DFT results

WSi2 on CdS(10-10) by DFT-r2SCAN → γ_int 1.65 J m⁻²
Zr2TcRu [#225] by DFT-r2SCAN → CIELAB lightness L* 78, a* value 1, CIELAB yellow-blue coordinate b* -1, CIE 1976 a,b chroma 2
MgRuCo2C [#123], (001) in-plane biaxial strain of +3% by DFT-PBEsol → ΔE vs. the undeformed cell 26.11 meV per atom, mean in-plane stress (negative in compression) 11.82 GPa
Li2O [#62], +1% strain along the [010] axis, no transverse cell relaxation by DFT-PBEsol → minimum optical phonon frequency ω_min at the Γ point (imaginary modes negative) 154.7 cm^-1, average electronic part of the relative permittivity 3.097, mean long-wavelength refractive index 1.760; vs expt.: unstrained Li2O (Fm-3m): electronic permittivity 2.68 (infrared reflectivity); unstrained Li2O (antifluorite (C1), Fm-3m): refractive index 1.644 (at 589 nm)
AgGa3AsPSe2 [#6], superlattice with 2/2 periodicity by DFT-HSE06 → ΔEf -0.52 eV atom⁻¹
zinc-blende InP by QSGW → theoretical E_gap 1.61 eV; vs expt.: band gap 1.3 eV (300 K)
C [Fd-3m], O on C's site next to Sn on C's site by DFT-HSE06 (remark: shallow levels aren't counted) → highest stable charge state q_max 2 e, lowest stable charge state -2 e
Ge5C3 [Cm], -1% biaxial strain in the (001) plane by DFT-PBEsol → minimum optical phonon frequency ω_min at the Γ point (imaginary modes negative) 77.41 cm^-1